Simulation summary

* intermetallic Ca3Pd2Bi3 (space group Cmcm): r²SCAN+rVV10 total DOS at the Fermi energy calculated with SOC 0.28 per eV per atom
* gold zinc indium antimonide Au7ZnIn2Sb2 (space group I4/mmm): DFT-r2SCAN E_form -0.09 eV atom⁻¹
* intermetallic V3Mn4Ga (space group Pmmm): MACE-MPA-0 (machine-learned potential) (remark: without LO-TO splitting) highest Γ-point phonon frequency 295 cm-1
* intermetallic TaNiPtCu (space group I-4m2): DFT-r2SCAN mean Bader atomic volume of tantalum 12.6 Å³, mean Bader atomic volume of nickel 11.8 Å³, mean Bader atomic volume of platinum 18.7 Å³, mean Bader atomic volume of copper 11.4 Å³
* LaTiNO2 (space group I212121), (001)-plane biaxial strain: +3%, cell clamped out of plane: DFT-PBEsol strain energy per atom 29.41 meV atom⁻¹, mean in-plane normal stress in the tension-positive convention 12.39 GPa
* HfTiN (space group Cmmm): DFT-r2SCAN intraband plasma frequency 3.75 eV, root-mean-square Fermi velocity 4.23 ×10⁵ m/s, ρλ 15.1 ×10⁻¹⁶ Ω m², minimum unscreened plasma frequency 2.86 eV, maximum plasma energy ħω_p 5.05 eV, ρλ product along the best axis 8.27 ×10⁻¹⁶ Ω m²
* MgPdTeO6 (space group P-31c), conduction-band electrons: HSE06 + spin-orbit coupling peak thermoelectric power factor per relaxation time at 300 K 20 ×10¹⁰ W/(m K² s), peak thermoelectric power factor per relaxation time at 600 K 27 ×10¹⁰ W/(m K² s), peak thermoelectric power factor per relaxation time at 900 K 28 ×10¹⁰ W/(m K² s)
* strontium iridium oxide SrIrO3 (space group C2/c): DFT-r2SCAN magnetic moment 0.00 μ_B/atom
* barium bismuth oxide Ba5Bi3O (space group I4/mcm): DFT-r2SCAN D_calc 6.25 g cm⁻³, formation energy with respect to competing phases 3 meV atom⁻¹, E_coh 3.78 eV atom⁻¹
* protactinium tantalum vanadium oxide PaTaVO6 (space group P-31c): r²SCAN+U mean Bader atomic volume of protactinium 15.8 Å³, mean Bader atomic volume of tantalum 9.1 Å³, mean Bader atomic volume of vanadium 11.3 Å³, mean Bader atomic volume of oxygen 13.2 Å³
* amorphous In80Zn20 oxide: r²SCAN+rVV10 (remark: a learned potential made the glass) electronic dielectric constant 4.56, ε(0) 15.0
* calcium tin fluoride CaSnF6 (space group Fm-3m): DFT-HSE06 electronic part of the relative permittivity (εel) 1.79, refractive index 1.34, Δn 0.000, reflectance in the transparent region below the gap 0.021, electronic polarizability αe 7.47 Å³ per formula unit
* K3Ag2F7 (space group Ccce): DFT-r2SCAN abs. cross section per particle volume (small sphere in water, 400–700 nm) 7.4 μm²/μm³, abs. cross section per particle volume (small sphere in water, 700–1350 nm) 53 μm²/μm³
* Nb2Fe3Zn (space group R-3m): DFT-r2SCAN E_form -0.05 eV atom⁻¹
* cesium iridium selenide CsIrSe2 (space group P63/mmc): optB88-vdW atomic volume 26.2 Å^3/atom
* NaMg3Si4O11F (space group C2): DFT-r2SCAN atomic volume 11.2 Å^3/atom
* ZrSnS3 (space group Pnma): DD-r²SCANH with spin-orbit coupling theoretical E_gap 1.42 eV [experiment: band gap = 1.21 eV (powder, optical measurement)]
* CsRbPtS2 (space group Imm2): r²SCAN+rVV10 Pt–S nearest-neighbor distance 2.38 Å, Cs–S nearest-neighbor distance 3.42 Å, Rb–S nearest-neighbor distance 3.44 Å
* AgAlSiO4 (space group I-4): DFT-r2SCAN (remark: without LO-TO splitting) highest Γ-point phonon frequency 978 cm-1
* 1T-ZrSe2 (space group P-3m1), electrons: HSE06 + spin-orbit coupling maximum PF/τ at 300 K with a Seebeck coefficient of at least 100 μV/K in magnitude 20 ×10¹⁰ W/(m K² s)
* Fd-3m LaPt2(111) on Pm-3m Pd3Sn(111): r²SCAN+rVV10 work of separation (WoS) 3.00 J m-2, minimum distance across the interface d_min 2.58 Å, CPD -1.25 eV
* Cu3AsSe4 (space group P-43m): DFT-r2SCAN CIE L* 61, CIELAB a* (+ red, − green) 5, b* value -5, colour coordinate C* (CIELAB) 7
* rubidium lithium cadmium chloride RbLiCd2Cl6 (space group C2/c): r²SCAN+rVV10 avg. Bader charge (Rb) 0.87 e, avg. Bader charge (Li) 0.90 e, avg. Bader charge (Cd) 1.19 e, avg. Bader charge (Cl) -0.69 e
* silver cadmium aluminum telluride AgCdAlTe3 (space group Cm), In_Cd: r²SCAN+rVV10 with HSE06 band edges number of singly occupied orbitals in the +1 charge state 0.00, number of singly occupied orbitals in the 0 charge state 1, number of singly occupied orbitals in the -1 charge state 0.00
* Pm-3m Fe4N(100) on I4/mmm NbGa3(112), fit 2: r²SCAN+rVV10 work of separation (WoS) 4.08 J m-2, minimum distance across the interface d_min 2.50 Å, CPD 0.254 eV
* KNa2FeH6 (space group P-1): DFT-r2SCAN me* along [1−10] 1.9 m0, me* at 7° from [110] 25 m0
* alpha-Cu2P2O7 (space group C2/c): DFT-r2SCAN energy above the convex hull 0.0 meV atom⁻¹, E_coh 4.94 eV atom⁻¹, D_calc 4.06 g cm⁻³ [experiment: density = 4.15 g/cm³]
* Pt5NiZn4 (space group P4/mmm): revTPSS theoretical E_gap 0.00 eV
* barium chromium protactinium sulfide Ba2CrPaS6 (space group P21/c): r²SCAN shifted to the HSE06 gap theoretical optical absorption onset relative to Eg 0.09 eV, direct absorption onset at α = 10 μm⁻¹ 2.46 eV, absorption coefficient at 589 nm from direct transitions 0.00 per μm, photovoltaic efficiency limit of a 0.5 μm film from direct optical transitions 16.0 %
* NiCoAs2S2 (space group P21): DFT-HSE06 theoretical spin-resolved band gap (one channel) 2.26 eV
* Ba2PoO4 (space group I4/mmm): DFT-r2SCAN Ba-site Vzz -10.9 ×10²¹ V/m², EFG asymmetry (Ba) 0.00, abs(CQ) for Ba 62.0 MHz, highest-frequency Ba NQR line 31.0 MHz, Po-site Vzz -14.4 ×10²¹ V/m², EFG asymmetry (Po) 0.00
* MgZnSi2P4O16 (space group C2/m): DFT-PBEsol E_form -2.33 eV atom⁻¹